First-principles data

Ga26In10N36 (25 nm thick) with Be-P defects / VASP (PBE+U) / defect level above the VBM 0.7381 eV / nonradiative electron capture barrier 0.506 eV / decimal logarithm of the non-radiative Shockley–Read–Hall lifetime -5.22 s / internal quantum efficiency η_int at J = 1000 A·cm⁻² 62.9 %
C40 tantalum digermanide / PET-MAD-S 1.6 (machine-learned potential) / isotropic shear modulus μ (Hill approximation) 114.7 GPa / Young's modulus (Voigt–Reuss–Hill average) 270.3 GPa / second-order elastic constant C11 269.3 GPa / second-order elastic constant C12 41.58 GPa / second-order elastic constant C13 75.35 GPa / second-order elastic constant C33 360.8 GPa
BiSbSe2Te, 2D sheet, two layers, parallel, Se over Sb / PBEsol+D3 (remark: doubtful: it includes the strain energy of another functional's geometry) / bilayer E_bind per unit area 0.368 J m-2
Sc2PtAu in P4/mmm / r2SCAN meta-GGA / spectral bandwidth of optical hyperbolicity 0.00 eV / C* 30 / CIELAB lightness 70 / a* (CIE 1976 L*a*b*) 11 / b* (yellowness/blueness) 28 / smallest principal plasma frequency ħω_p 4.78 eV
HfZrO4 in P-4m2 / r2SCAN meta-GGA / crystal density 8.25 g/cm3 / energy relative to competing phases 38 meV atom⁻¹ / cohesive energy 7.64 eV/atom
Ag in Fm-3m, -3% biaxial strain in the (001) plane / r2SCAN meta-GGA / volume per atom 17 Å3/atom; vs observed: unstrained Ag (Fm-3m): volume = 17.06 Å³/atom (diffraction)
L21 TiNi2Sn, at 6 GPa / DFT (PBEsol) / unit-cell edge length a 5.974 angstrom / crystal density 8.845 g/cm3 / mean nearest-neighbor separation 2.587 angstrom / smallest first-neighbour distance of tin 2.587 angstrom / longest Sn–neighbour distance in the first coordination sphere 2.587 angstrom / relative volume change -3.145 %; vs observed: TiNi2Sn (AlCu2Mn type, Fm-3m) at ambient pressure: a = 6.089 Å (powder), density = 8.35 g/cm³ (powder, X-ray density)
CaZn2Sb2 in P-3m1 / DFT (PBEsol) / volume per atom 25 Å3/atom; vs observed: volume = 25.50 Å³/atom (diffraction)
CdI2-type TiCl2 in P-3m1 / r²SCAN+rVV10 / crystal density 3.03 g/cm3 / cohesive energy 4.38 eV/atom; vs observed: density = 3.13 g/cm³ (298 K, printed as relative density)
KTa(PO4)2 in C2/c / r2SCAN meta-GGA / volume per atom 15 Å3/atom
LuNbC2 in R-3m / a learned potential, quasi-harmonic to first order, on a structure that the potential relaxed and DFT didn't / MLIP-predicted c-axis CTE at 300 K 6.9 ×10⁻⁶ K⁻¹
lithium perrhenate (LiReO4) in Cmcm / HSE06 hybrid DFT / calculated band gap 5.5 eV
B1 sodium bromide / DFT (PBE) (remark: without LO-TO splitting) / maximum zone-center phonon frequency (no LO-TO splitting) 121 1/cm; vs observed: NaBr (Fm-3m): highest zone-centre phonon = 135 cm⁻¹ (film, far-infrared transmission)
MoPt2 in Immm / DFT (PBEsol) / DOS near E_F (about ±0.2 eV) 0.595 states/eV per atom / mean magnitude of the group velocity on the Fermi surface 5.474 10⁵ m/s / isotropic shear modulus μ (Hill approximation) 156.3 GPa / Young's modulus (Voigt–Reuss–Hill average) 401.0 GPa / Poisson's ratio ν_H in the Hill approximation 0.283 / longitudinal sound velocity v_l (polycrystalline) 5.340 km/s
Mg6Ti2SiC in P3m1 / r2SCAN meta-GGA / ΔH_f -0.2 eV/atom
LiLuO2 in Cm / r2SCAN meta-GGA / net spin moment 0.0 μB/atom
Li2MgHg in Fm-3m / r2SCAN meta-GGA / crystal density 5.65 g/cm3 / energy relative to competing phases 39 meV atom⁻¹ / cohesive energy 1.59 eV/atom / electronic DOS g(E_F) 0.31 per eV per atom
CsCl-type GdAg in Pm-3m / r2SCAN meta-GGA / shear elastic modulus 28 GPa / modulus of elasticity in tension 74 GPa
TlVBr3 in P63/mmc / r²SCAN+rVV10 / crystal density 5.88 g/cm3 / energy relative to competing phases 9 meV atom⁻¹ / cohesive energy 3.49 eV/atom
Lu2NiSn6 in Cmmm, no spin / r2SCAN meta-GGA / calculated band gap 0.0 eV
RbNaAsH in P3m1 / r²SCAN+rVV10 / volume per atom 26 Å3/atom
rhenium dioxide (ReO2) in C2/c / r2SCAN meta-GGA / net spin moment 0.0 μB/atom
KMn2PTe in I4mm / r²SCAN+rVV10 / crystal density 4.12 g/cm3 / energy relative to competing phases 66 meV atom⁻¹ / cohesive energy 3.54 eV/atom
cesium auride (CsAu) in Pm-3m, -3.6% uniaxial strain along [001] / DFT (PBEsol) / hole effective mass m_h* harmonically averaged over directions 0.128 m_0 / elastic strain energy 2.151 meV atom⁻¹ / σ_uniaxial (tensile > 0) -0.513 GPa